1. tetragonal SnBe2SiAs4 (I-4, #82), phosphorus at the silicon position: r²SCAN with HSE06 band edges (remark: further charges may be stable) E_ZPL (hole capture, initial charge 0) 0.97 eV, Franck–Condon relaxation energy on hole trapping by the 0 charge state 0.21 eV, average phonon energy ⟨ħω⟩ for hole trapping at a defect of charge 0 30 meV, lower limit of the Huang-Rhys parameter for hole capture at q = 0 6.9, classical nonradiative hole-trapping barrier (defect charge 0 before capture) 0.70 eV, PL peak position for radiative hole capture by the 0 charge state 0.76 eV
2. trigonal CdLi2O2 (P-3m1, #164): DFT-r2SCAN VB1–VB2 splitting 0.00 eV
3. cubic AuMn4S8 (F-43m, #216): DFT-r2SCAN principal EFG component V_zz at the Au site 0.00 ×10²¹ V/m², principal EFG component V_zz at the Mn site -0.86 ×10²¹ V/m², η_Q(Mn) 0.00, Mn quadrupolar coupling constant C_Q (absolute value) 6.86 MHz, highest pure quadrupole resonance frequency of manganese 2.06 MHz
4. (1 0 1)-oriented tetragonal Fe4MnSiB2 surface (I4/mcm, #140), terminated by half a layer of Si over Fe: DFT-r2SCAN mean of the two principal surface stresses (tension positive) 1.7 N/m
5. Pmn21 Ag3PSe4(010) on P41212 TeO2(110): r²SCAN+rVV10 W_sep 0.417 J/m², shortest film–substrate distance 2.37 angstrom, dipole potential step across the interface 0.423 eV
6. (10-10)-oriented trigonal Pd2SrBaP2 surface (P-3m1, #164), terminated by P (out of PdP) over Pd (out of PdP) and BaSr: DFT-r2SCAN mean of the two principal surface stresses (tension positive) 0.1 N/m
7. cubic Bi4Cu3La3 (I-43d, #220): r²SCAN+rVV10 pressure derivative of the highest mode frequency 4.6 cm-1/GPa, Gruneisen parameter of the highest phonon mode 2.00, lowest mode gamma of vibrations at 50 cm-1 or higher 1.1, incompressibility 70 GPa
8. tetragonal AlPdBaSi2 (I4mm, #107): DFT (LDA) E_f -0.54 eV/atom
9. trigonal AlGaPAs (P3m1, #156), neutral antisite aluminum on the phosphorus sublattice, 36-atom simulation cell: DFT-PBEsol (remark: doubtful) largest atomic spin magnetic moment 0.018 Bohr magnetons
10. cubic PtMgScLi (F-43m, #216): DFT-r2SCAN number of electrons in occupied 3d states per Sc atom 1.9, occupied Sc 3d band center relative to the Fermi level -1.98 eV, number of electrons in occupied 5d states per Pt atom 9.2, occupied Pt 5d band center relative to the Fermi level -3.60 eV
11. monoclinic Hf4CaSr3O12 (Pm, #6), fluorine at the oxygen position, 1b lattice site, (x, y, z) = (0.07, 0.5, 0.51), growth limit where this defect forms most easily: r²SCAN with HSE06 band edges (remark: further charges may be stable) formation energy at the VBM for charge state +1 -4.09 eV, formation energy at the VBM for charge state -1 7.79 eV
12. KLiCu2Br4 (I222), +1% uniaxial strain along [010]: HISS average volume per atom 28.7 Å^3/atom
13. tetragonal Bi2S2Te (I4/mmm, #139): DFT (LDA) D(E) averaged from about 0.2 eV below to about 0.2 eV above E_F 0.292 states/eV per atom
14. Zn2(SO3)(SO4) (P-1): DFT-r2SCAN √⟨u²⟩ per Cartesian component for Zn at 298 K 0.102 angstrom, √⟨u²⟩ per Cartesian component for S at 298 K 0.091 angstrom, √⟨u²⟩ per Cartesian component for O at 298 K 0.115 angstrom
15. Ta2VO6 (P42/mnm), temperature: 300: Boltzmann equation in PET-OMat, on a structure that the potential relaxed and DFT didn't mean lattice thermal conductivity κ_L at 300 K (BTE, machine learning potential) 8.61 W/(m·K), lattice thermal conductivity along the most conductive direction at 300 K from the Boltzmann transport equation with a machine-learned potential 9.26 W/(m·K), Boltzmann-transport lattice thermal conductivity κ_l along the poorest-conducting direction at 300 K from a machine-learned force field 7.29 W/(m·K), κ_ph anisotropy ratio (max/min, 300 K, MLFF + BTE) 1.27, MLIP-BTE average κ_lat at 300 K with no isotope scattering 8.61 W/(m·K), phonon ⟨Γ/ω⟩ at 300 K (MLIP, BTE) 2.50 %
16. Zr2Pd3Ag (P4mm): HSEsol calculated bandgap energy 0.00 eV
17. hexagonal ZnCa3 (P-6m2, #187): DFT-PBEsol bulk elastic modulus 21 GPa
18. orthorhombic FeB (Cmcm, #63), [010] axis strained uniaxially by +1.5%: r²SCAN-L D(E) averaged from about 0.2 eV below to about 0.2 eV above E_F 0.695 states/eV per atom, average electron speed at the Fermi level 3.045 10⁵ m/s, electron spin polarization in an energy window around E_F -42.95 %, largest atomic spin magnetic moment 1.536 Bohr magnetons [experiment: unstrained FeB (Pnma): ordered moment = 1.1 μB (for Fe, 4 K, magnetisation)]
19. tetragonal Pt9MnY2 (P4/mmm, #123): DFT-r2SCAN minimum manganese–platinum bond distance d_min 2.76 angstrom, distance between nearest platinum atoms 2.76 angstrom, minimum yttrium–platinum bond distance d_min 2.86 angstrom
20. tetragonal CdHgMg2Se4 (I-42m, #121): r²SCAN+rVV10 κ_L along the highest-κ direction at 300 K (r2SCAN, BTE) 2.21 W/(m·K)
21. orthorhombic Ga6Cu6Y (Immm, #71): DFT-r2SCAN plasma frequency ω_p 5.56 eV, √⟨v_F²⟩ 8.90 ×10⁵ m/s, bulk resistivity × electron mean free path 14.5 ×10⁻¹⁶ Ω m², lowest free-carrier plasma energy 5.16 eV, maximum plasma frequency 6.19 eV, resistivity × MFP along the best axis 11.6 ×10⁻¹⁶ Ω m²
22. Ba4Ge3S9Cl2 (P63), (10-10) surface, ending in S (out of BaS) over half a plane of Cl, Ba (out of BaS) and S: r²SCAN+rVV10 E_surf 0.41 J/m²
23. IrRh2In3 (Cmmm): PET-OMat-S (machine-learned potential) bulk elastic modulus 154 GPa
24. ZrFe3Co3Ga6 (P-1): DFT-r2SCAN (remark: the magnetic order is undecided) maximum atomic magnetic moment μ_max 2.64 Bohr magnetons, magnetisation μ_0M 0.00 T, absolute spin polarisation at the Fermi level 0.00 %, E(lowest non-FM order) − E(FM) -1 meV per magnetic atom